DFT results

GaN, lithium–zinc complex (Li_Ga–Zn_Ga) by r²SCAN (remark: the host may rearrange around Li_Ga–Zn_Ga(+1); a lower state of Li_Ga–Zn_Ga(+1) may be missing) -> binding energy ((Li_Ga-Zn_Ga)⁺ formed from Li_Ga⁺ + Zn_Ga⁰, positive means attraction) 0.23 eV
monoclinic BiCrO3 by r2SCAN+U -> closest Cr–O contact distance 1.97 angstrom, closest Bi–O contact distance 2.24 angstrom
IrTe6Br3 in R-3c, rhombohedral, hydrogen at an interstitial site (H_i), defect formation energy minimized over growth conditions by r2SCAN+rVV10 with HSE06 band edges (remark: further charges may be stable) -> defect formation energy E^f for a mid-gap Fermi level 1.21 eV
CaPbTi2O6 in Pmm2 by PET-OMat-S (machine-learned potential) -> minimum optical phonon frequency ω_min at the Γ point (imaginary modes negative) 75.92 1/cm, mean phonon thermal conductivity κph at a temperature of 300 K 2.673 W/m·K, directionally averaged lattice thermal conductivity at 300 K without isotope scattering 2.680 W/m·K
InGaZnO4 in P2/m, Ti migration by the interstitial mechanism, ordered crystalline, charge +4 by HSE (remark: In r2SCAN a form with the displaced host atom further from the guest, or the host further rearranged, lies up to 0.9 eV below the lowest compact form) -> Em along [0 1 0] 1.54 eV
CaRhSbO6 in P-31c by r²SCAN -> E_form -1.66 eV/atom
ordered ZrSe0.5S1.5 in C2/m, monoclinic, nickel incorporated on the zirconium sublattice (Ni_Zr), Wyck. 4i, x/a = 0.25, y/b = 0, z/c = 0.12 by r2SCAN+rVV10 with HSE06 band edges (remark: further charges may be stable) -> number of unpaired spins in charge state 0 0.00, number of unpaired spins in charge state -1 1, number of unpaired spins in charge state -2 2
perovskite KUO3 by r2SCAN+U -> ⟨q_Bader⟩(K) 0.85 e, ⟨q_Bader⟩(U) 2.84 e, ⟨q_Bader⟩(O) -1.23 e
ZnCdTe (Zn fraction 0.25) in P63mc, hexagonal, chemically disordered alloy by r2SCAN+rVV10 -> mixing energy 6.9 meV per atom, interaction parameter of mixing Ω_mix 0.074 eV per shared site, ρ 5.77 g/cc, (V − V_Vegard)/V_Vegard -0.2 %
Na2NiS2 in Cmc21, orthorhombic by r2SCAN shifted to the HSE06 gap -> na(589 nm) 2.74, index of refraction along b at a wavelength of 589 nm 2.16, index of refraction for c-polarized light (589 nm) 2.31
La4PtTe3 in Cmmm by r2SCAN+rVV10 -> K0 58 GPa
EuAuSb in P63/mmc, hexagonal by HSEsol -> magnetic moment 2.33 μB per atom [experiment: saturation moment per atom = 2.28 μB (single crystal, in a saturating field, along c, Isothermal magnetization at 2 K)]